DFT results

C9H11Br2NO2 (P-1)
functional: r2SCAN+rVV10
calculated least direct gap: 2.89 eV

rhombohedral NaTlI2 (R-3m, #166)
functional: r2SCAN+rVV10
energy above hull: 18 meV/atom
cohesive energy: 2.68 eV/atom
density: 5.36 g/cm³
formation energy with spin-orbit coupling: -1.031 eV/atom

cubic Ba3AlO(111) surface (Pm-3m, #221), terminated by half a plane of O, with Ba3Al beneath
functional: r2SCAN+rVV10
moment within spheres of topmost atoms (Al): 0.30 μB

triclinic AlGa4NP4 (P1, #1), ε_biax = -0.8% in the (001) plane
functional: DFT-r2SCAN
volume: 17.9 Å³ per atom

B6P (R-3m), Ge on P's site
functional: r2SCAN with HSE06 band edges
unpaired electrons (charge 0): 1
unpaired electrons (charge -1): 0.00

orthorhombic Cd4OS3 (Pmn21, #31), O_i, at the defect's most favorable μ limit
functional: r2SCAN with HSE06 band edges
formation energy with Fermi level at valence band top (charge +2): 1.29 eV
formation energy with Fermi level at valence band top (charge +1): 1.00 eV
formation energy with Fermi level at valence band top (charge 0): 1.87 eV
formation energy with Fermi level at valence band top (charge -1): 4.32 eV
formation energy with Fermi level at valence band top (charge -2): 5.96 eV

Ba2Ag3ZnGa4 (P-4m2)
functional: DFT-r2SCAN
remark: metallic, and in good metals electrons carry most of the heat
bulk over shear modulus: 2.91
longitudinal sound speed: 3.42 km/s
transverse sound speed: 1.66 km/s
mean sound speed: 1.87 km/s
Debye temperature: 195 K
minimum lattice thermal conductivity: 0.46 W/(m K)

monoclinic CaScO(AsO4) (C2/c, #15)
functional: DFT-r2SCAN
distance to the next valence band: 0.06 eV

trigonal In2B2NSb3 (P3m1, #156)
functional: SCAN+rVV10
density of states within about 0.2 eV of the Fermi level: 0.186 states/eV per atom

BiInS2 (C2/m)
functional: HSE06+SOC
undoped Seebeck coefficient with scattering by density of states (300 K): -4 μV/K
undoped Seebeck coefficient with scattering by density of states (600 K): 1 μV/K
undoped Seebeck coefficient with scattering by density of states (900 K): 12 μV/K

orthorhombic CoSn4 (Fdd2, #43)
functional: DFT-r2SCAN
unscreened plasma energy of free electrons: 3.67 eV
least unscreened plasma energy over polarisations: 3.13 eV
lowest plasmon: 13.86 eV
plasmonic quality −ε1/ε2 at 633 nm: 0.10
sunlight absorbed by an opaque piece: 34 %
daylight through a 10 nm film: 11 %

LiCaN (Pnma)
functional: r2SCAN shifted to the HSE06 gap
calculated onset above band gap: 0.40 eV
onset of direct absorption at 10 per μm: 3.44 eV
direct absorption at 589 nm: 0.00 per μm
efficiency of an ideal solar cell 0.5 μm thick by direct absorption: 6.1 %

tetragonal CrFe14Al (P4/mmm, #123)
functional: DFT-r2SCAN
states at the Fermi level: 0.60 per eV per atom

orthorhombic Ca2InCl5 (Cmcm, #63)
functional: r2SCAN+rVV10
energy above hull: 34 meV/atom
cohesive energy: 4.03 eV/atom
density: 2.71 g/cm³

terlinguaite (Hg2OCl)
functional: DFT-r2SCAN
electron mass (along b): 0.40 m_e
electron mass (at 9° from c): 1.2 m_e
electron mass (at 9° from the normal to the bc plane): 2.2 m_e

Ag2Au (I4/mmm), +3% biaxial strain in the (001) plane
functional: DFT-HSE06
remark: doubtful
energy relative to the unstrained cell: 10.33 meV/atom

rhombohedral BiSbAs2 (R3m, #160)
functional: r2SCAN+rVV10
shear modulus: 28 GPa
Young's modulus: 70 GPa

monoclinic PZT 60/40 (Cm, #8)
functional: DFT-r2SCAN
electron mass (along b): 1.2 m_e
electron mass (at 3° from a): 2.5 m_e
electron mass (at 3° from the normal to the ab plane): 10 m_e

orthorhombic SrSnS3 (Pnma, #62), La_Sr
functional: DFT-HSE06
transition level above valence band (+1/0): 1.58 eV
transition level below conduction band (+1/0): 0.03 eV

monoclinic LiTl2EuCl6 (P21/c, #14)
functional: r2SCAN+rVV10
formation energy: -1.86 eV per atom

trigonal SrCaZn2Si2 (P-3m1, #164)
functional: DFT-PBEsol
lowest optical phonon at the zone centre (negative if imaginary): 94.63 cm⁻¹

spinel zinc gallate (Fd-3m, #227), -1.5% strain along [111], no Poisson relaxation
functional: DFT-PBEsol
lowest optical phonon at the zone centre (negative if imaginary): 126.0 cm⁻¹
mean electronic relative permittivity: 4.210
long-wavelength refractive index (mean over directions): 2.052
birefringence (extraordinary less ordinary index): -0.011
experimental value: unstrained ZnGa2O4 (Fd-3m): electronic permittivity 3.78 (single crystal, infrared ellipsometry); unstrained ZnGa2O4 (spinel, Fd-3m): refractive index 2.074 (single crystal, at 300 nm, ellipsometry)

tetragonal Cd2HgZnS4 (P-4m2, #115)
functional: DFT-PBEsol
bulk modulus: 65 GPa

orthorhombic ZrTiTe3 (Cmc21, #36)
functional: r2SCAN+rVV10
quadrupole coupling size (Ti): 17.8 MHz
highest NQR line (Ti): 3.72 MHz

triclinic C26H32CaN2O14P2 (P-1, #2)
functional: r2SCAN+rVV10 shifted to the HSE06 gap
onset of direct absorption at 1 per μm: 4.07 eV
calculated onset above band gap: 0.49 eV
onset of direct absorption at 10 per μm: 4.30 eV
direct absorption at 589 nm: 0.00 per μm
efficiency of an ideal solar cell 0.5 μm thick by direct absorption: 0.3 %

monoclinic RhAu2Ga8 (C2/m, #12)
functional: DFT-r2SCAN
states at the Fermi level: 0.32 per eV per atom

Mg3CdTe4 (P-4m2), Co on Mg's site, site 2f at 0.5 0.5 0.25, in the growth that favours it most
functional: r2SCAN+rVV10 with HSE06 band edges
formation energy with Fermi level in mid gap: 0.57 eV

orthorhombic SrGa4S7 (Pmn21, #31), 600 K
functional: DFT-r2SCAN
frequency below which heat is carried in 100 nm grains (50%): 32 cm-1
frequency below which heat is carried in 100 nm grains (90%): 165 cm-1

monoclinic Li2Pb2CuB4O10 (C2/c, #15)
functional: r2SCAN+U
energy above hull: 3 meV/atom
density: 5.03 g/cm³
formation energy with spin-orbit coupling: -2.176 eV/atom

Ga4GeSb2Te (I-42m), Sb vacancy, in the growth that favours it most
functional: r2SCAN+rVV10 with HSE06 band edges
remark: further charges may be stable
formation energy with Fermi level in mid gap: 2.38 eV

monoclinic Ba2ZnSn (P21/m, #11)
functional: DFT-r2SCAN
elastic constant (C11): 36.7 GPa
elastic constant (C12): 15.8 GPa
elastic constant (C13): 14.8 GPa
elastic constant (C22): 44.5 GPa
elastic constant (C23): 19.6 GPa
elastic constant (C33): 36.8 GPa

Pd3Sn–AlP(110) interface
functional: r2SCAN with HSE06 band edges
remark: this method failed its lab check
electron barrier: 0.74 eV
hole barrier: 1.52 eV